Simulation summary

| Compound | Space group | Case | experimental value | Theory | Result |
|---|---|---|---|---|---|
| Hf2CsSe6 | Immm, No. 71 | - | - | r2SCAN+rVV10 | ρ 6.79 g/cm³; decomposition energy (negative if stable) 24 meV atom⁻¹; cohesive energy Ec 4.69 eV per atom; DOS(EF) 0.07 per eV per atom |
| InY2 | Pnma, No. 62 | - | - | PBE | ρ 5.63 g/cm³; decomposition energy (negative if stable) -7 meV atom⁻¹; cohesive energy Ec 3.96 eV per atom; DOS(EF) 1.04 per eV per atom |
| ordered Cs0.5K0.5H | P-3m1, No. 164 | - | - | r2SCAN+rVV10 | ρ 2.75 g/cm³; cohesive energy Ec 1.85 eV per atom |
| ZrHfY2Sb2 | P-4m2, No. 115 | - | - | r2SCAN | ρ 7.56 g/cm³; cohesive energy Ec 5.13 eV per atom; DOS(EF) 0.719 per eV per atom |
| Al3Cu2NiLu3 | P-62m, No. 189 | - | - | r2SCAN | ρ 8.28 g/cm³; decomposition energy (negative if stable) -5 meV atom⁻¹; cohesive energy Ec 4.57 eV per atom; DOS(EF) 0.62 per eV per atom |
| Fe2PtGe | F-43m | - | - | r2SCAN | ρ 11.75 g/cm³; cohesive energy Ec 4.87 eV per atom; DOS(EF) 0.38 per eV per atom |
| LaCu3BeSi | P-6m2 | - | - | PBEsol | ρ 6.87 g/cm³; DOS(EF) 0.54 per eV per atom |
| MoV2B4 | Immm, No. 71 | - | - | r2SCAN | ρ 6.47 g/cm³; decomposition energy (negative if stable) 51 meV atom⁻¹; cohesive energy Ec 6.38 eV per atom; DOS(EF) 0.37 per eV per atom |
| pyrite-type RuTe2 | - | - | density 9.066 g/cm³ (pyrite) | PBE | ρ 8.76 g/cm³; decomposition energy (negative if stable) 7 meV atom⁻¹; cohesive energy Ec 4.17 eV per atom |
| AlCaSiH | P3m1, No. 156 | - | a = 4.133, c = 4.761 Å (powder) | PBEsol | ρ 2.381 g/cm³; mean distance to the closest neighbouring atom 2.091 Å; cell parameter a 4.127 Å; unit-cell edge length c 4.546 Å; Ca-site bond length averaged over the 3 nearest neighbours 2.403 Å |
| Y7Te8I5 | Imm2, No. 44 | - | - | r2SCAN+rVV10 | ρ 5.05 g/cm³; cohesive energy Ec 4.49 eV per atom |
| Pd2HgZn | P4/mmm | - | - | PBEsol | ρ 12.97 g/cm³; DOS(EF) 0.23 per eV per atom |
| YRhIn | P-62m | - | - | r2SCAN | ρ 8.04 g/cm³; cohesive energy Ec 4.82 eV per atom; DOS(EF) 0.59 per eV per atom |
| PbCa2N2 | I4/mmm, No. 139 | - | - | PBEsol | ρ 6.148 g/cm³; mean distance to the closest neighbouring atom 2.264 Å; cell parameter a 3.526 Å; unit-cell edge length c 13.71 Å; Pb-site bond length averaged over the 2 nearest neighbours 2.195 Å |
| ilmenite NaSbO3 | - | - | density 4.8 g/cm³ (powder, commercial grade, about 95% pure) | PBE | ρ 4.69 g/cm³; decomposition energy (negative if stable) -107 meV atom⁻¹; cohesive energy Ec 4.22 eV per atom |
| RuK2SbO6 | R3, No. 146 | - | - | r2SCAN | ρ 4.39 g/cm³; decomposition energy (negative if stable) 34 meV atom⁻¹; cohesive energy Ec 4.32 eV per atom |
| La2ZnSi3 | P-6m2 | - | - | r2SCAN | ρ 5.39 g/cm³; cohesive energy Ec 4.64 eV per atom; DOS(EF) 0.20 per eV per atom |
| 2H-PbI2 | - | - | density 6160 kg/m³ (hexagonal, 298 K), cohesive energy 2.02 eV per atom (heats of formation) | r2SCAN+rVV10 | ρ 6.03 g/cm³; decomposition energy (negative if stable) -732 meV atom⁻¹; cohesive energy Ec 2.74 eV per atom |
| Li3SeCl | R3m, No. 160 | - | - | r2SCAN+rVV10 | ρ 2.34 g/cm³; decomposition energy (negative if stable) 51 meV atom⁻¹; cohesive energy Ec 3.43 eV per atom |
| Ce2FeCo3 | R-3m | no spin | - | PBE | ρ 9.60 g/cm³; cohesive energy Ec 4.95 eV per atom; DOS(EF) 2.36 per eV per atom |
| Cr3KS5 | P21/m, No. 11 | - | - | r2SCAN | ρ 3.39 g/cm³; decomposition energy (negative if stable) 16 meV atom⁻¹; cohesive energy Ec 4.06 eV per atom |
| chalcopyrite ZnSiAs2 | I-42d, No. 122 | - | density 4.7 g/cm³ (chalcopyrite) | r2SCAN+rVV10 | ρ 4.75 g/cm³; decomposition energy (negative if stable) -111 meV atom⁻¹; cohesive energy Ec 3.42 eV per atom |
| Bi2KPo2 | R-3m, No. 166 | - | - | r2SCAN+rVV10 | ρ 7.55 g/cm³; decomposition energy (negative if stable) 214 meV atom⁻¹; cohesive energy Ec 2.42 eV per atom; DOS(EF) 0.72 per eV per atom |
| GeB2O5 | Pna21, No. 33 | - | - | r2SCAN | ρ 2.89 g/cm³; decomposition energy (negative if stable) 44 meV atom⁻¹; cohesive energy Ec 6.04 eV per atom |